r²SCAN run on Ti₅Si₄ [P4₁2₁2, #92] finished: formation energy = -0.82 eV/atom [experiment: formation enthalpy -683 kJ/mol (mass spectrometry)]
r²SCAN run on Li₂AgZrF₈ [I4̄, #82] finished: formation energy = -3.06 eV/atom
r2SCAN+rVV10 run on normal spinel MgIn₂S₄ finished: formation energy = -1.06 eV/atom
r²SCAN run on BaIr₄Ge₆ [Fmm2, #42] finished: formation energy = -0.41 eV/atom
r2SCAN+rVV10 run on C30H34O2 [P-1] finished: formation energy = -0.12 eV/atom
r²SCAN run on Mg₁₆GaAl₁₂ [R3m, #160] finished: formation energy = -0.01 eV/atom
r²SCAN run on La2Co4Ge3Sb [P4mm] finished: formation energy = -0.52 eV/atom
r2SCAN+rVV10 run on C₅H₁₀BrN₃O [P1̄, #2] finished: formation energy = -0.34 eV/atom
r2SCAN+D3(BJ) run on Sn₂PtS₄Se₂ [C2/m, #12] finished: formation energy = -0.56 eV/atom
r²SCAN run on AcN [P6₃mc, #186] finished: formation energy = -1.29 eV/atom
r2SCAN+rVV10 run on RbErCdCl₆ [P312, #149] finished: formation energy = -2.17 eV/atom
r²SCAN run on KTl2Np3O12 [R-3m] finished: formation energy = -2.35 eV/atom
r²SCAN run on Pr₂TmCuS₅ [Cmc2₁, #36] finished: formation energy = -2.04 eV/atom
HSE06 run on rhombohedral GeSe finished: formation energy = -0.18 eV/atom [experiment: GeSe (Pnma): formation enthalpy -50.3 kJ/mol (298.15 K, fluorine combustion calorimetry)]
optB88-vdW run on TiFeP [P6̄2m, #189] (remark: doubtful: it includes the strain energy of another functional's geometry) finished: formation energy = -1.02 eV/atom
AM05 run on K₂NaNbSe₄ [I4̄2m, #121] finished: formation energy = -1.10 eV/atom